First-principles data

crystal	space group	experiment	theory	remark	result
Tl3AgZr2Se6	C2/m	-	r²SCAN+rVV10	-	atomic volume 26 Å³/atom
Rh2S3O12 (01-12) surface	R-3	-	r²SCAN+rVV10	-	surface electron affinity (semilocal DFT) 5.97 eV; semilocal ionisation potential IP = E_vac − EV 7.99 eV
Li2U3V2O15	I41/amd	-	r²SCAN shifted to the HSE06 gap with spin–orbit coupling	-	n(E ⊥ c) at 589 nm 1.96; n (E ∥ c, λ = 589 nm) 2.06
ThAc4P5	I4/m	-	r²SCAN+rVV10	-	average QTAIM charge of Ac 1.82 e; average QTAIM charge of Th 2.05 e; average QTAIM charge of P -1.87 e
BiCa2Ba2SbS	I4mm	-	HSE06 with spin–orbit coupling	-	intrinsic a-axis conductivity normalised by the relaxation time τ at 300 K 4.2e-05 ×10¹⁸ per Ω m s; intrinsic a-axis conductivity normalised by the relaxation time τ at 600 K 0.024 ×10¹⁸ per Ω m s; intrinsic a-axis conductivity normalised by the relaxation time τ at 900 K 0.25 ×10¹⁸ per Ω m s; undoped electrical conductivity over relaxation time along the c axis at 300 K 3.3e-06 ×10¹⁸ per Ω m s; undoped electrical conductivity over relaxation time along the c axis at 600 K 0.0023 ×10¹⁸ per Ω m s; undoped electrical conductivity over relaxation time along the c axis at 900 K 0.027 ×10¹⁸ per Ω m s
orthorhombic CuS	Cmcm	-	r2SCAN meta-GGA	-	density of states at the Fermi level 0.28 per eV per atom
Pn-3m Cu2O(110) on Fm-3m PbSe(110)	-	-	r²SCAN+rVV10	-	shortest nearest-neighbour distance across the interface 2.24 Å
Ga2GeTe	I-42d	-	HSEsol	-	computed minimum vertical gap between the valence and conduction bands 1.10 eV; computed band gap with SOC 0.91 eV; mass density 5.45 g/cc; energy relative to competing phases -15 meV atom⁻¹
Y2C3(100)/CaZrO3(010)	-	-	r²SCAN+rVV10 with HSE06 band edges	this method failed a lab check: a barrier's change between two metals on one substrate	Schottky barrier height for electrons 1.18 eV; Schottky barrier height for holes 4.45 eV
VIr3	Pm-3m	volume 13.85 Å³/atom (diffraction)	MS2	-	atomic volume 14 Å³/atom
In(001) deposited on Cu3Ge(001)	-	-	r²SCAN+rVV10	-	work of interfacial separation 1.57 J/m^2; shortest nearest-neighbour distance across the interface 2.62 Å; work function of In minus that of Cu3Ge -0.494 eV
bazirite (ZrBaSi3O9)	-	-	r2SCAN meta-GGA	-	average QTAIM atomic volume of Ba 26.7 Å^3; average QTAIM atomic volume of Zr 9.9 Å^3; average QTAIM atomic volume of Si 2.8 Å^3; average QTAIM atomic volume of O 16.8 Å^3